First-principles data

Sc6CoTe2 (P-62m) was studied in r²SCAN+rVV10, from the Fermi surface, where its mean free-carrier plasma frequency ω_pl equals 2.18 eV.
orthorhombic perovskite calcium zirconium trioxide was studied in PBEsol, where its mass density equals 4.68 g/cm^3. As measured, it has a density of 4.621 g/cm³ (perovskite type, X-ray cell volume).
Within r²SCAN with the coupling to phonons, tetragonal Tc2AlSi2 (#139) is found to have an electronic specific heat coefficient γ calculated with r2SCAN of 15.68 mJ/(mol K²).
Within r²SCAN, cubic Ta3Co2Si (#227) (remark: the magnetic order is undecided) is found to have a largest atom-resolved magnetic moment of 1.06 μB, a magnetic polarization J of 0.28 T and a magnitude of the spin polarisation of the Fermi-level density of states of 11 %.
Li2Fe3F8 (P-1) was studied in r²SCAN+U, where its largest atom-resolved magnetic moment equals 3.45 μB, its magnetic polarization J equals 0.32 T and its energy of the lowest non-ferromagnetic order relative to the ferromagnetic state equals -14 meV per magnetic atom.
Within r²SCAN+rVV10, monoclinic AgRuF7 (#15) is found to have a net magnetic moment μ of 0.0 μB/atom.
orthorhombic CuAuI2 (#49) was studied in optB86b-vdW, where its net magnetic moment μ equals 0.0 μB/atom.
Within HSE06, TiBAsO6 (P2) is found to have a formation enthalpy of -2.2 eV atom⁻¹.
cubic InO (indium(II) oxide) (#225) was studied in r²SCAN, where its formation enthalpy equals -1.4 eV atom⁻¹.
monoclinic ordered Na0.5Li0.5CuO2 (#8) was studied in r²SCAN, where its mass density equals 4.10 g/cm^3 and its cohesive energy (E_coh) equals 3.90 eV atom⁻¹.
HgTaS2 (Aem2) (wavelength: 1100, thickness: 10) was studied in r²SCAN, from the optical spectrum, where its Drude plasma energy ħω_p equals 3.33 eV.
Within r²SCAN, Na2TlFe3O6 (P1) is found to have a calculated energy band gap of 2.3 eV.
Within r²SCAN, tetragonal Ca(SCN)2 (calcium thiocyanate) (#113) is found to have a clamped-ion dielectric permittivity ε(∞) of 3.38, a lowest optical phonon frequency at Γ of 45 cm⁻¹ and a highest Γ-point phonon frequency including LO–TO splitting of 2115 cm⁻¹.
Within PBE, tetragonal Zr2Si (dizirconium silicide) (#140) is found to have a volume of 19 Å3/atom. In experiments on it, the volume is 19.29 Å³/atom (diffraction).
orthorhombic CaMg8O9 (#71) was studied in HSE06, where its calculated minimum direct band gap equals 6.21 eV.
rock-salt ScAs (Fm-3m) (-2.4% biaxial strain in the (001) plane) was studied in MACE-MPA-0 (machine-learned potential), where its lowest zone-center optical phonon frequency (negative if imaginary) equals 211.4 cm⁻¹.
cubic Zn2C (#225) was studied in r²SCAN, where its mass density equals 6.92 g/cm^3, its formation energy with respect to competing phases equals 633 meV atom⁻¹ and its cohesive energy (E_coh) equals 2.89 eV atom⁻¹.
K3TlF4 (R3m) (carriers: electrons) was studied in PBEsol, with HSE06's band energies, where its HSE06 electron DOS effective mass equals 2.21 m₀.
Within r²SCAN, hexagonal V2BeBP (#187) is found to have a mass density of 4.86 g/cm^3 and a density of states at the Fermi level of 0.289 per eV per atom.
Within mBJ, anti-CdCl2-type Cs2O (R-3m) (at 1.5 GPa) is found to have a m_h* (harmonic average over directions) of 1.868 m₀.
Within HSE06@PBE, monoclinic Y2GeO5 (yttrium oxyorthogermanate) (#15) is found to have a calculated energy band gap of 5.9 eV.
Within r²SCAN, rock salt columbium carbide (#225) is found to have an electronic DOS in a window of about ±0.4 eV centered on the Fermi energy of 0.352 states/eV per atom, a free-carrier plasma energy averaged over all directions of 7.656 eV and a (ρλ)_avg over directions of 7.177 10⁻¹⁶ Ω m².
Within r²SCAN+U, CuNi3O4 (C2/m) (remark: the magnetic order is undecided) is found to have a largest atom-resolved magnetic moment of 1.65 μB and a magnetic polarization J of 0.16 T.
trigonal CsCu3S2 (#164) was studied in r²SCAN+rVV10, where its ε_s equals 6.